{"compound": "PbSSe4Zn4", "space_group": "I-4m2, no. 119", "method": "evGW0@r²SCAN", "computed E_g [eV]": 1.48}
{"compound": "Ag3F8Pt", "space_group": "C222, no. 21", "method": "r2SCAN", "computed E_g [eV]": 0.00}
{"compound": "CaMg3Te4", "space_group": "P4/mmm, no. 123", "system": "start: r²SCAN", "method": "GW (G0W0 from r²SCAN)", "computed E_g [eV]": 1.60}
{"compound": "TiWO5", "space_group": "Amm2", "system": "-3% biaxial strain in the (010) plane", "method": "PBEsol", "computed E_g [eV]": 0.00}
{"compound": "K2CrAs2", "space_group": "Ibam", "method": "HSE06", "computed E_g [eV]": 0.00}
{"compound": "Li2MgPd4Si", "space_group": "R-3m", "method": "HSE06", "computed E_g [eV]": 0.00}
{"compound": "BeCd2Te4Zn", "space_group": "R3m, no. 160", "method": "rVV10+U", "computed E_g [eV]": 0.86}
{"compound": "BaO12Sr3Ti4", "space_group": "P4/mmm, no. 123", "method": "DD-r²SCANH with spin-orbit coupling", "computed E_g [eV]": 3.69, "measured": "Ba0.25Sr0.75TiO3 (alloy, Pm-3m): band gap 3.4 eV (film, UV-vis spectrophotometry)"}
{"compound": "Cu2ZnHfS4", "space_group": "I-4", "method": "r²SCANh", "computed E_g [eV]": 2.28}
{"compound": "Cd5SeS4", "space_group": "R3m", "method": "HSE06", "computed E_g [eV]": 1.67}
{"compound": "Cl6PuRb2", "space_group": "P6_3mc, no. 186", "method": "HSE06", "computed E_g [eV]": 2.78}
{"compound": "HfO6SnZn2", "space_group": "R3, no. 146", "method": "evGW0@r²SCAN", "computed E_g [eV]": 4.65}
{"compound": "CrGdO6Se", "space_group": "P-31c, no. 163", "method": "HSE06", "computed E_g [eV]": 3.80}
{"compound": "W3Ge4", "space_group": "I4/mmm", "method": "PBEsol", "computed E_g [eV]": 0.00}
{"compound": "CuRuSnTi", "space_group": "I-4m2, no. 119", "method": "HSE06", "computed E_g [eV]": 0.00}
{"compound": "Nd2Te3", "space_group": "Pnma, no. 62", "system": "structure from r2SCAN with the rVV10 vdW correction", "method": "HSE06", "remark": "4f levels left out", "computed E_g [eV]": 0.32, "measured": "Nd2Te3 (phase not stated): band gap 0.8 eV"}
{"compound": "Y2Ag2Se3S", "space_group": "Cm", "system": "at 2 GPa", "method": "HSE06", "computed E_g [eV]": 2.57}
{"compound": "NbO8P2Sn", "space_group": "C2/m, no. 12", "method": "HSE06", "computed E_g [eV]": 2.21}
{"compound": "C10H18O6", "space_group": "P2_1/c, no. 14", "method": "HSE06", "computed E_g [eV]": 6.73}
{"compound": "ClO6Sb3Te", "space_group": "Cm, no. 8", "method": "HSE06", "computed E_g [eV]": 3.80}
{"compound": "Co4Cu2Ni5Pt", "space_group": "I4/mmm, no. 139", "method": "HSE06", "computed E_g [eV]": 0.00}
{"compound": "Co2HfSi2", "space_group": "Fmmm", "method": "BLYP", "computed E_g [eV]": 0.00}
{"compound": "PtRhSr2Zn", "space_group": "Imm2, no. 44", "method": "r2SCAN", "computed E_g [eV]": 0.00}
{"compound": "ClF6PSr", "space_group": "R3m, no. 160", "method": "HSE06", "computed E_g [eV]": 6.99}